First-principles data

We ran r2SCAN meta-GGA on Y3Cu4Ge2Si2 [Immm] and found that its bare Drude plasma energy is 3.15 eV, its minimum unscreened ħω_p over polarizations is 2.38 eV, its lowest bulk plasmon energy is 15.76 eV, its solar absorptance of an opaque sample is 52 %, its T_lum (film thickness 10 nm) is 26 % and its hyperbolic window width is 0.00 eV.
We ran r2SCAN meta-GGA on orthorhombic Ag4Zn3In [#71] and found that its bare Drude plasma energy is 7.36 eV, its minimum unscreened ħω_p over polarizations is 6.45 eV, its lowest bulk plasmon energy is 9.49 eV, its negative of the ratio of the real to the imaginary part of the permittivity at 633 nm is 0.78, its solar absorptance of an opaque sample is 21 % and its T_lum (film thickness 10 nm) is 17 %.
When orthorhombic HfPdGa2 [#62] is calculated with r2SCAN meta-GGA, the bare Drude plasma energy is 1.56 eV, the minimum unscreened ħω_p over polarizations is 1.28 eV, the lowest bulk plasmon energy is 15.25 eV, the solar absorptance of an opaque sample is 45 %, the T_lum (film thickness 10 nm) is 15 % and the hyperbolic window width is 0.00 eV.
We ran r2SCAN meta-GGA on tetragonal ScMgRh4Al2 [#123] and found that its bare Drude plasma energy is 4.27 eV, its minimum unscreened ħω_p over polarizations is 4.18 eV, its negative of the ratio of the real to the imaginary part of the permittivity at 633 nm is 0.02, its solar absorptance of an opaque sample is 45 %, its T_lum (film thickness 10 nm) is 27 % and its mean interband ε″ (800–2500 nm) is 30.
When orthorhombic TiCrB2 [#38] is calculated with r2SCAN meta-GGA, the bare Drude plasma energy is 2.33 eV, the minimum unscreened ħω_p over polarizations is 1.92 eV, the lowest bulk plasmon energy is 23.39 eV, the solar absorptance of an opaque sample is 43 %, the T_lum (film thickness 10 nm) is 25 % and the hyperbolic window width is 0.00 eV.
When orthorhombic MoPdPt [#62] is calculated with r2SCAN meta-GGA, the bare Drude plasma energy is 5.36 eV, the minimum unscreened ħω_p over polarizations is 3.78 eV, the solar absorptance of an opaque sample is 35 %, the T_lum (film thickness 10 nm) is 11 %, the hyperbolic window width is 0.00 eV and the mean interband ε″ (800–2500 nm) is 47.
When orthorhombic Zr6NbPd5 [#71] is calculated with r2SCAN meta-GGA, the bare Drude plasma energy is 3.79 eV, the minimum unscreened ħω_p over polarizations is 3.45 eV, the lowest bulk plasmon energy is 11.97 eV, the negative of the ratio of the real to the imaginary part of the permittivity at 633 nm is 0.54, the solar absorptance of an opaque sample is 35 % and the T_lum (film thickness 10 nm) is 30 %.
We ran r2SCAN meta-GGA on tetragonal Sr2PtZn3Ge4 [#115] and found that its bare Drude plasma energy is 4.93 eV, its minimum unscreened ħω_p over polarizations is 3.21 eV, its lowest bulk plasmon energy is 13.80 eV, its negative of the ratio of the real to the imaginary part of the permittivity at 633 nm is 0.14, its solar absorptance of an opaque sample is 37 % and its T_lum (film thickness 10 nm) is 36 %.
We ran r2SCAN meta-GGA on orthorhombic Pt2GeSi [#26] and found that its bare Drude plasma energy is 4.53 eV, its minimum unscreened ħω_p over polarizations is 4.22 eV, its lowest bulk plasmon energy is 19.39 eV, its solar absorptance of an opaque sample is 49 %, its T_lum (film thickness 10 nm) is 26 % and its hyperbolic window width is 0.00 eV.
We ran r2SCAN meta-GGA on orthorhombic Ce2MnN3 [#71] and found that its bare Drude plasma energy is 0.93 eV, its lowest bulk plasmon energy is 13.13 eV, its solar absorptance of an opaque sample is 62 %, its T_lum (film thickness 10 nm) is 35 % and its mean interband ε″ (800–2500 nm) is 11.
When CaIr3B2 [P6/mmm] is calculated with r2SCAN meta-GGA, the bare Drude plasma energy is 4.20 eV, the lowest bulk plasmon energy is 18.81 eV, the solar absorptance of an opaque sample is 52 %, the T_lum (film thickness 10 nm) is 27 %, the hyperbolic window width is 0.00 eV and the mean interband ε″ (800–2500 nm) is 19.
When tetragonal YScRh2 [#123] is calculated with r2SCAN meta-GGA, the bare Drude plasma energy is 4.67 eV, the lowest bulk plasmon energy is 11.42 eV, the negative of the ratio of the real to the imaginary part of the permittivity at 633 nm is 0.49, the solar absorptance of an opaque sample is 41 %, the T_lum (film thickness 10 nm) is 47 % and the hyperbolic window width is 0.00 eV.
We ran r2SCAN meta-GGA on Ta3Nb4Pd [Pmmm] and found that its bare Drude plasma energy is 5.20 eV, its minimum unscreened ħω_p over polarizations is 4.61 eV, its lowest bulk plasmon energy is 21.18 eV, its negative of the ratio of the real to the imaginary part of the permittivity at 633 nm is 0.37, its solar absorptance of an opaque sample is 31 % and its T_lum (film thickness 10 nm) is 20 %.
We ran r2SCAN meta-GGA on Mg2IrGe2 [P4/mbm] and found that its bare Drude plasma energy is 3.81 eV, its minimum unscreened ħω_p over polarizations is 3.24 eV, its lowest bulk plasmon energy is 1.09 eV, its interband absorption edge is 0.78 eV, its spectral width of the transmission window above the plasmon is 0.00 eV and its solar absorptance of an opaque sample is 55 %.
We ran r2SCAN meta-GGA on tetragonal Ag2CuGaSe4 [#82] and found that its bare Drude plasma energy is 2.87 eV, its lowest bulk plasmon energy is 1.95 eV, its spectral width of the transmission window above the plasmon is 0.00 eV, its solar absorptance of an opaque sample is 56 %, its T_lum (film thickness 10 nm) is 91 % and its hyperbolic window width is 0.00 eV.
We ran r2SCAN meta-GGA on trigonal CaAgAu2Zn2 [#164] and found that its bare Drude plasma energy is 6.24 eV, its minimum unscreened ħω_p over polarizations is 4.78 eV, its lowest bulk plasmon energy is 3.30 eV, its spectral width of the transmission window above the plasmon is 0.00 eV, its negative of the ratio of the real to the imaginary part of the permittivity at 633 nm is 0.71 and its solar absorptance of an opaque sample is 25 %.
We ran r2SCAN meta-GGA on trigonal LaYPd2Ga2 [#164] and found that its bare Drude plasma energy is 4.21 eV, its minimum unscreened ħω_p over polarizations is 3.98 eV, its lowest bulk plasmon energy is 12.53 eV, its negative of the ratio of the real to the imaginary part of the permittivity at 633 nm is 0.48, its solar absorptance of an opaque sample is 40 % and its T_lum (film thickness 10 nm) is 43 %.
When WPd6Zn [P4/mmm] is calculated with r2SCAN meta-GGA, the bare Drude plasma energy is 2.55 eV, the minimum unscreened ħω_p over polarizations is 1.84 eV, the lowest bulk plasmon energy is 21.78 eV, the solar absorptance of an opaque sample is 36 %, the T_lum (film thickness 10 nm) is 10 % and the hyperbolic window width is 0.00 eV.
We ran r2SCAN meta-GGA on monoclinic Pd3Pt4In [#12] and found that its bare Drude plasma energy is 4.58 eV, its minimum unscreened ħω_p over polarizations is 4.12 eV, its lowest bulk plasmon energy is 23.77 eV, its negative of the ratio of the real to the imaginary part of the permittivity at 633 nm is 0.79, its solar absorptance of an opaque sample is 27 % and its T_lum (film thickness 10 nm) is 23 %.
We ran r2SCAN meta-GGA on monoclinic Ti2Au6In [#12] and found that its bare Drude plasma energy is 2.87 eV, its minimum unscreened ħω_p over polarizations is 2.47 eV, its lowest bulk plasmon energy is 11.24 eV, its solar absorptance of an opaque sample is 44 %, its T_lum (film thickness 10 nm) is 18 % and its hyperbolic window width is 0.00 eV.
When YMg5Pt [Cmcm] is calculated with r2SCAN meta-GGA, the bare Drude plasma energy is 4.25 eV, the minimum unscreened ħω_p over polarizations is 3.17 eV, the lowest bulk plasmon energy is 11.49 eV, the negative of the ratio of the real to the imaginary part of the permittivity at 633 nm is 0.94, the solar absorptance of an opaque sample is 26 % and the T_lum (film thickness 10 nm) is 26 %.
Experimentally, MgB2 (P6/mmm) has a plasma energy of 6.3 eV (roughly, along c, from the spectral weight below 1.7 eV, at room temperature, by ellipsometry and reflectivity, on a single crystal). We ran r2SCAN meta-GGA on hexagonal magnesium diboride and found that its bare Drude plasma energy is 7.10 eV, its minimum unscreened ħω_p over polarizations is 6.74 eV, its negative of the ratio of the real to the imaginary part of the permittivity at 633 nm is 1.3, its solar absorptance of an opaque sample is 27 %, its T_lum (film thickness 10 nm) is 61 % and its hyperbolic window width is 0.00 eV.
When ScTi3Sn2C2 [P3m1] is calculated with r2SCAN meta-GGA, the bare Drude plasma energy is 3.94 eV, the minimum unscreened ħω_p over polarizations is 2.42 eV, the lowest bulk plasmon energy is 15.60 eV, the solar absorptance of an opaque sample is 47 %, the T_lum (film thickness 10 nm) is 26 % and the hyperbolic window width is 0.00 eV.
When triclinic Cu3Ag [#2] is calculated with r2SCAN meta-GGA, the bare Drude plasma energy is 8.69 eV, the minimum unscreened ħω_p over polarizations is 8.44 eV, the lowest bulk plasmon energy is 8.92 eV, the negative of the ratio of the real to the imaginary part of the permittivity at 633 nm is 1.7, the solar absorptance of an opaque sample is 18 % and the T_lum (film thickness 10 nm) is 44 %.
When monoclinic AgAl [#11] is calculated with r2SCAN meta-GGA, the bare Drude plasma energy is 5.88 eV, the minimum unscreened ħω_p over polarizations is 5.30 eV, the lowest bulk plasmon energy is 12.34 eV, the negative of the ratio of the real to the imaginary part of the permittivity at 633 nm is 0.22, the solar absorptance of an opaque sample is 30 % and the T_lum (film thickness 10 nm) is 13 %.
When tetragonal Sr2In7Sn [#115] is calculated with r2SCAN meta-GGA, the bare Drude plasma energy is 4.75 eV, the minimum unscreened ħω_p over polarizations is 1.88 eV, the lowest bulk plasmon energy is 10.91 eV, the solar absorptance of an opaque sample is 36 %, the T_lum (film thickness 10 nm) is 15 % and the hyperbolic window width is 0.00 eV.
We ran r2SCAN meta-GGA on CrB-type ZrPt and found that its bare Drude plasma energy is 3.99 eV, its minimum unscreened ħω_p over polarizations is 3.38 eV, its lowest bulk plasmon energy is 13.75 eV, its negative of the ratio of the real to the imaginary part of the permittivity at 633 nm is 0.09, its solar absorptance of an opaque sample is 43 % and its T_lum (film thickness 10 nm) is 28 %.
When tetragonal La2TlGe2 [#127] is calculated with r2SCAN meta-GGA, the bare Drude plasma energy is 3.37 eV, the minimum unscreened ħω_p over polarizations is 2.71 eV, the lowest bulk plasmon energy is 12.39 eV, the solar absorptance of an opaque sample is 45 %, the T_lum (film thickness 10 nm) is 23 % and the hyperbolic window width is 0.06 eV.
When rhombohedral AgTi3S6 [#148] is calculated with r2SCAN meta-GGA, the bare Drude plasma energy is 2.27 eV, the minimum unscreened ħω_p over polarizations is 1.22 eV, the lowest bulk plasmon energy is 0.69 eV, the spectral width of the transmission window above the plasmon is 0.00 eV, the solar absorptance of an opaque sample is 65 % and the T_lum (film thickness 10 nm) is 45 %.
When cubic Mg6Ni16As7 [#225] is calculated with r2SCAN meta-GGA, the bare Drude plasma energy is 3.43 eV, the solar absorptance of an opaque sample is 41 %, the T_lum (film thickness 10 nm) is 28 % and the mean interband ε″ (800–2500 nm) is 39.
We ran r2SCAN meta-GGA on Ba2Au3Bi [Fmmm] and found that its bare Drude plasma energy is 2.69 eV, its minimum unscreened ħω_p over polarizations is 0.90 eV, its lowest bulk plasmon energy is 9.84 eV, its negative of the ratio of the real to the imaginary part of the permittivity at 633 nm is 0.08, its solar absorptance of an opaque sample is 54 % and its T_lum (film thickness 10 nm) is 43 %.
When tetragonal Sr2AgAu3In4 [#115] is calculated with r2SCAN meta-GGA, the bare Drude plasma energy is 5.04 eV, the minimum unscreened ħω_p over polarizations is 3.66 eV, the lowest bulk plasmon energy is 9.70 eV, the negative of the ratio of the real to the imaginary part of the permittivity at 633 nm is 0.86, the solar absorptance of an opaque sample is 31 % and the T_lum (film thickness 10 nm) is 33 %.